Calculated properties

| Crystal | Space group | Case | Method | Remark | Result | experimental value |
|---|---|---|---|---|---|---|
| Cr6C3N | C2/m, monoclinic | - | r2SCAN | - | compression modulus 184 GPa | - |
| TiCu2Ga | P4/mmm | - | HSE06 | doubtful: it relaxed to a cell whose proportions differ from the given one's by over 8%; without LO-TO splitting | highest-frequency Γ mode without LO–TO splitting 289 cm-1 | - |
| Ba2ZnBiSb | Cmc21, orthorhombic | holes | r²SCAN + SOC | The undoped crystal's own electrons and holes change the coefficient by 10 μV/K or more up to 10¹⁸ per cm³ at 300 K, up to 10¹⁹ at 600 K and up to 10¹⁹ at 900 K, and the second set's often at heavier doping and lower temperature too. Those values, of which some even have their sign reversed, hang on the gap, and on giving electrons and holes the same relaxation time. r2SCAN usually makes a gap too narrow. HSE06 gives these bands a gap of 0.25 eV | Seebeck coefficient S at T = 300 K and doping concentration 1e+18 cm⁻³ 305 uV/K; Seebeck coefficient S at T = 300 K and doping concentration 1e+19 cm⁻³ 166 uV/K; Seebeck coefficient S at T = 300 K and doping concentration 1e+20 cm⁻³ 70 uV/K; Seebeck coefficient S at T = 300 K and doping concentration 1e+21 cm⁻³ 15 uV/K | - |
| Mg2CuAu4 | I4/mmm, tetragonal | - | r2SCAN | - | N(EF) including spin-orbit coupling 0.30 per eV per atom | - |
| LuMn2 | Cmcm | - | r2SCAN | - | elastic stiffness constant C44 47.7 GPa; elastic stiffness constant C55 50.3 GPa; elastic stiffness constant C66 49.9 GPa | - |
| Y10Si3Se7 | C2/m | - | r2SCAN | - | elastic stiffness constant C11 138 GPa; elastic stiffness constant C12 38.0 GPa; elastic stiffness constant C13 50.9 GPa; elastic stiffness constant C22 145 GPa; elastic stiffness constant C23 53.6 GPa; elastic stiffness constant C33 127 GPa | - |
| KCrW2O8 | P-3m1, trigonal | - | r²SCAN+U | - | E(VB) − E(VB−1) in the spin channel of the valence-band maximum 0.05 eV | - |
| SrCa2Zn3 | P4/mmm, tetragonal | - | PET-OMAD-S (machine-learned potential) | without LO-TO splitting | highest-frequency Γ mode without LO–TO splitting 175 cm-1 | - |
| AgCl4F | C2/c, monoclinic | - | HSE06 | - | calculated band gap 2.83 eV | - |
| Ge2Bi5 | P-1, triclinic | - | r²SCAN+rVV10 | - | mass density 8.77 g/cm³; signed distance to the hull of all other phases (positive above) 57 meV atom⁻¹; cohesive energy 2.92 eV atom⁻¹; density of states at the Fermi level 0.12 per eV per atom | - |
| K2Np3O8(TeO3)2 | P-1, triclinic | - | r2SCAN | - | energy above the convex hull 0.0 meV atom⁻¹; cohesive energy 5.23 eV atom⁻¹; mass density 5.95 g/cm³; DFT+SOC formation energy -2.429 eV atom⁻¹ | - |
| La8Ru3Ir2 | C2/m, monoclinic | 193Ir Mössbauer spectrum | r2SCAN | - | δIS (Ir, rel. to Ir metal) 3.13 mm/s | - |
| C12H19BO3 | P-1, triclinic | - | HSE06 | - | calculated band gap 4.79 eV | - |
| ZrGeTe3Se | Cmc21, orthorhombic | - | r²SCAN + SOC | The undoped crystal's own electrons and holes change the coefficient by 10 μV/K or more up to 10¹⁸ per cm³ at 600 K and up to 10¹⁹ at 900 K, and the second set's often at heavier doping and lower temperature too. Those values hang on the gap, and on giving electrons and holes the same relaxation time. r2SCAN usually makes a gap too narrow. HSE06 gives these bands a gap of 0.84 eV | undoped conductivity σ divided by scattering time τ at 300 K 3e-05 ×10¹⁸ per Ω m s; undoped conductivity σ divided by scattering time τ at 600 K 0.019 ×10¹⁸ per Ω m s; undoped conductivity σ divided by scattering time τ at 900 K 0.21 ×10¹⁸ per Ω m s | - |
| Ti3Nb2Sn | Cmmm, orthorhombic | - | r2SCAN | - | compression modulus 135 GPa | - |
| Hf3Nb3Pt2 | Pmm2, orthorhombic | -1.5% uniaxial strain parallel to [010] | PET-OMAD-S (machine-learned potential) | - | mean atomic volume 17.8 Å³/atom | - |
| Hf3PdAl3 | Cmcm, orthorhombic | - | r2SCAN | - | Bader partial charge averaged over Hf sites 1.12 e; Bader partial charge averaged over Pd sites -2.50 e | - |
| RbLi2ScP2 | P-3m1, trigonal | - | MACE-MPA-0 (machine-learned potential) | - | formation energy per atom -0.80 eV atom⁻¹ | - |
| SrGe2O5 | P-1, triclinic | (100) surface plane, terminated by O over Sr, from the bulk band edges | r2SCAN | - | VBM depth below vacuum 7.73 eV | - |
| Tl3Al13S21 | Cm | - | r2SCAN | - | band gap Eg neglecting spin-orbit coupling (r2SCAN) 3.53 eV | - |
| NbAu2 | I4/mmm | - | r2SCAN | - | closest Nb–Au contact distance 2.87 Å | - |
| C8H10O4 | P21/c, monoclinic | - | r²SCAN+rVV10 | - | energy above the convex hull 173 meV atom⁻¹; cohesive energy 4.82 eV atom⁻¹; mass density 1.51 g/cm³ | - |
| zircon-type LuPO4 | I41/amd | at 4 GPa | r2SCAN | - | lowest zone-centre optic mode frequency (negative when imaginary) 102.9 cm-1; directionally averaged lattice thermal conductivity κL at 300 K 18.40 W/m·K; 300 K lattice thermal conductivity (LTC) transverse to the c axis 17.16 W/m·K; lattice thermal conductivity κL along c at 300 K 20.89 W/m·K; isotropic average of the lattice thermal conductivity tensor at 300 K in the absence of isotopic disorder 18.42 W/m·K | LuPO4 (I41/amd) at ambient pressure: thermal conductivity 11.97 W/(m K) (polycrystal, 98% dense, 293 K, from thermal diffusivity and specific heat) |
| HfMnNi6 | P63/mmc, hexagonal | - | r²SCAN + SOC | - | Hf orbital magnetic moment (spin quantization axis along c) -0.008 Bohr magnetons | - |
| Tl3AsSe3 | R3m, rhombohedral | - | r²SCAN+rVV10 | - | Tl 6s orbital occupancy per atom 1.8; VBM-referenced center of mass of the occupied Tl 6s partial DOS -4.63 eV; Tl 6p orbital occupancy per atom 1.1; As 4s orbital occupancy per atom 1.7; VBM-referenced center of mass of the occupied As 4s partial DOS -10.67 eV; As 4p orbital occupancy per atom 2.9 | - |
| Sr4SO3 | P-43m, cubic | - | LDA | doubtful | hole effective mass (harmonic mean over directions) 3.616 m_e | - |
| Sr2ZnSbP | P21/m, monoclinic | Mn_Zn defect | r²SCAN+rVV10 with HSE06 band edges | - | (-1/0) defect level above the top of the valence band 0.96 eV; (-1/0) defect level below the bottom of the conduction band 0.03 eV | - |
| Mg2Ga2S5 | - | sheet, 2L, parallel orientation, S eclipsing S | LDA | - | calculated minimum vertical band gap 1.222 eV | - |
| Sr3ZnPdO6 | R-3c, rhombohedral | O_i defect | r²SCAN with HSE06 band edges | - | no. of unpaired electrons for defect charge +1 1; no. of unpaired electrons for defect charge 0 0.00; no. of unpaired electrons for defect charge -1 1; no. of unpaired electrons for defect charge -2 0.00 | - |
| KrF3 | P21/c, monoclinic | - | evGW@r²SCAN | - | calculated minimum vertical band gap 8.155 eV | - |
| half-Heusler HoNiBi | - | temp. 300 K | r2SCAN | - | frequency at 50% cumulative lattice thermal conductivity for 100 nm grains 76 cm-1; frequency at 90% cumulative lattice thermal conductivity for 100 nm grains 122 cm-1 | - |
| K2HfH6 | P-62m, hexagonal | Ba_K defect | r²SCAN with HSE06 band edges | further charges may be stable | (0/+1) defect level above the top of the valence band 4.06 eV; (0/+1) defect level below the bottom of the conduction band 0.82 eV | - |